First-principles data

With r2SCAN, we obtain for Rb2TlPO4 [Imm2] a volume per atom of 19 A^3/atom.
As measured, CdP2 (Pna21) has a volume of 23.07 Å³/atom (diffraction). Calculations on CdP2 [I4122] with LDA yield a volume per atom of 21 A^3/atom.
With PBEsol, we obtain for FePtNi4 [C2/m] a volume per atom of 11 A^3/atom.
With PET-MAD-S 1.6 (machine-learned potential), we obtain for Hg4Mg2SeTe5 [Cm] a volume per atom of 34 A^3/atom.